Simulation summary

We ran rVV10 on HfS3 in P2_1/m (uniaxial strain ε = +1% along [100]) and found that its lowest optical phonon at the zone centre (negative if imaginary) is 66.54 cm⁻¹.
When Sn3Te2Se in Cmc21 is calculated with r2SCAN+rVV10, the volume is 30.7 Å³/atom.
We ran r²SCAN on β-K2SO4-type Cs2SeO4 and found that its bulk modulus is 24 GPa.
When NiLaMgSi2 in I-4m2 is calculated with r²SCAN, the density of states within about 0.2 eV of the Fermi level is 0.293 states/eV per atom, the Drude plasma energy (along c) is 3.271 eV, the resistivity times mean free path, ρλ (mean over directions) is 21.17 10⁻¹⁶ Ω m², the resistivity times mean free path, ρλ (in the basal plane) is 20.23 10⁻¹⁶ Ω m² and the resistivity times mean free path, ρλ (along c) is 23.35 10⁻¹⁶ Ω m².
We ran r2SCAN+U shifted to the HSE06 gap on double perovskite NbFeSr2O6 in I4/m and found that its refractive index at long wavelengths is 2.16, its electronic permittivity is 4.66, its refractive index at 589 nm is 2.24, its birefringence at long wavelengths is 0.006, its birefringence at 589 nm is 0.007 and its Abbe number is 19.
We ran r²SCAN on NiAgCu3 in Imm2 (+3% biaxial strain in the (001) plane, other dimensions held) and found that its lowest optical phonon at the zone centre (negative if imaginary) is 91.68 cm⁻¹.
We ran r2SCAN+rVV10 on In2Se3 in P-3m1 and found that its elastic constant (C11) is 102 GPa, its elastic constant (C12) is 34.6 GPa, its elastic constant (C13) is 14.3 GPa, its elastic constant (C33) is 36.6 GPa, its elastic constant (C44) is 9.0 GPa and its elastic constant (C14) is 3.7 GPa.
When Cu3CsSe3 in P6_3/mcm is calculated with r2SCAN+rVV10, the contrast of the reflectance between polarisations at 633 nm is 52 points.
When BaB2O4 in R-3c is calculated with r²SCAN, the mean Bader basin volume (Ba) is 25.4 Å³, the mean Bader basin volume (B) is 1.7 Å³ and the mean Bader basin volume (O) is 17.3 Å³.
We ran r2SCAN shifted to the HSE06 gap on InAlB2O6 in R-3 and found that its refractive index at 589 nm (across c) is 1.80 and its refractive index at 589 nm (along c) is 1.73.
When Pt3Ag2 in Cm is calculated with r²SCAN, the mean Bader charge (Pt) is -0.15 e and the mean Bader charge (Ag) is 0.22 e.
When AsTeCl in F-43m is calculated with r2SCAN+rVV10, the net moment is 0.00 μB/atom.
We ran HSE on NbSiC2 in R3m and found that its density of states within about 0.2 eV of the Fermi level is 0.353 states/eV per atom and its mean Fermi velocity is 3.930 10⁵ m/s.
We ran r²SCAN on RhRu2U in P4/mmm and found that its electrons per atom (filled shells, Rh 4d) is 8.0 and its band centre from the Fermi level (filled shells, Rh 4d) is -3.06 eV.
We ran r2SCAN+rVV10 on Pd4Se(001)/ferroelectric orthorhombic ZrO2(100) (remark: this method failed a lab check: work of separation) and found that its work of separation is 1.34 J/m².
We ran MVS on Au2SrBa3O4Cl2 in Cm and found that its calculated band gap is 2.69 eV.
When Lu3S2 in R-3m is calculated with PET-OMat-S (machine-learned potential), the lowest optical phonon at the zone centre (negative if imaginary) is 73.52 cm⁻¹.
When MgLi5 in P-62m is calculated with HSE, the density of states within about 0.2 eV of the Fermi level is 0.395 states/eV per atom.
When La5SbS4 in I4/mmm is calculated with r2SCAN+rVV10, the shear modulus is 41.1 GPa, the Young's modulus is 105 GPa, the Poisson ratio is 0.27, the density is 5.75 g/cm³, the hydrostatic bulk modulus is 77.0 GPa and the universal anisotropy index is 2.1.
When fergusonite TaGdO4 in C2/c is calculated with r²SCAN, the sizes of spin moments (with spin-orbit coupling, Gd) is 6.84 μB.
When Au3Pd2Y3 in P-62m is calculated with r²SCAN, the unscreened plasma energy of free electrons is 3.85 eV, the least unscreened plasma energy over polarisations is 3.67 eV, the lowest plasmon is 11.39 eV, the plasmonic quality −ε1/ε2 at 633 nm is 0.41, the sunlight absorbed by an opaque piece is 41 % and the daylight through a 10 nm film is 39 %.
When PbS2C2N2 in C2/c is calculated with r2SCAN+rVV10, the isochoric specific heat at 298 K is 0.406 J/(g K).
When the fluorine self-interstitial in SrTe2F10 in C2/c is calculated with r2SCAN+rVV10 with HSE06 band edges, the unpaired electrons (charge +1) is 0.00, the unpaired electrons (charge 0) is 1 and the unpaired electrons (charge -1) is 0.00.
We ran HSE on Au2Pd3Zr in Cmmm (-2% (001) biaxial strain) and found that its volume is 16.2 Å³/atom.
When IrFe4 in I4/m is calculated with r²SCAN, the nearest neighbours (Fe–Fe) is 2.50 Å and the nearest neighbours (Fe–Ir) is 2.56 Å.
We ran GGA-PBEsol on Ni3C in R-3c and found that its resistivity from phonons at 300 K (in the basal plane) is 30.47 μΩ cm, its resistivity from phonons at 300 K (along c) is 20.20 μΩ cm, its electron-phonon coupling constant λ is 0.326 and its electrons' mean free path at 300 K is 4.481 nm.
We ran r2SCAN+rVV10 on Al2Fe7 in P-3m1 (+3.6% biaxial strain in (0001), no Poisson relaxation) and found that its density of states within about 0.2 eV of the Fermi level is 0.501 states/eV per atom, its spin polarisation near the Fermi level is -39.04 % and its largest spin moment on one atom is 2.726 μB.
When MgBe6N4 in P-3m1 is calculated with HSE, the calculated least direct gap is 1.32 eV.
When RuWV2 in Fm-3m is calculated with r²SCAN, the electrons per atom (filled shells, V 3d) is 3.8, the band centre from the Fermi level (filled shells, V 3d) is -2.47 eV, the electrons per atom (filled shells, W 5d) is 5.1, the band centre from the Fermi level (filled shells, W 5d) is -2.65 eV, the electrons per atom (filled shells, Ru 4d) is 7.2 and the band centre from the Fermi level (filled shells, Ru 4d) is -3.45 eV.
When V2O5 in P2_1/c is calculated with r2SCAN+rVV10, the volume is 14.0 Å³/atom. Experiment gives V2O5 (Pmmn) a volume of 12.91 Å³/atom (diffraction).
We ran r²SCAN on SnSr2N2 in Cmce and found that its absorption of a small sphere in water (400 to 700 nm) is 5.8 μm²/μm³ and its absorption of a small sphere in water (700 to 1350 nm) is 9.6 μm²/μm³.
When LaAuH in P4/nmm is calculated with r²SCAN, the electrons per atom (filled shells, H 1s) is 1.1 and the band centre from the Fermi level (filled shells, H 1s) is -4.40 eV.